Calculated properties

According to DFT-LDA, ZrLi$_2$N$_2$ [No. 164] (ε$_{biax}$ = -1.6% in the (0001) plane) has an electron effective mass of 0.61 mₑ.
At the PET-OMAD-S+D3(BJ) (machine-learned potential) level, β-cristobalite SiO$_2$ [No. 122] (+1% axial strain in the [001] direction) shows a volume per atom of 14.5 Å3/atom. Experimentally, unstrained SiO2 (P3221) has a volume of 12.55 Å³/atom (diffraction).
According to PBEsol+D3, 2H-SnS$_2$ [No. 164] (-1.5% axial strain in the [1$\bar{1}$00] direction) has a volume per atom of 21.6 Å3/atom.
At the r²SCAN+rVV10, from the optical spectrum level, WOBrCl [No. 12] shows a plasma frequency ω$_p$ of the free electrons of 3.51 eV.
At the r2SCAN meta-GGA level, AuPt [No. 166] shows an intrinsic resistivity at 300 K of 4.1 μΩ·cm. Experimentally, Au0.5Pt0.5 (alloy) has a resistivity of 43.5 μΩ cm (quenched single-phase solid solution, approximate maximum near 50% Au).
At the an optimally tuned hybrid (PBE-based) level, BeGeN2 [Pmc21] shows an optimally tuned α$_{SR}$ of 25.2 % and a spread of the Wannier function used for tuning of 1.33 Å².
According to r2SCAN meta-GGA, ZnCdMgP$_2$ [No. 156] has a magnetic moment of 0.00 μB per atom.
According to MACE-MPA-0 (machine-learned potential), AgW$_2$(010) [No. 69] (8.9-Å-thick slab) has a surface energy per unit area of 1.79 J m-2.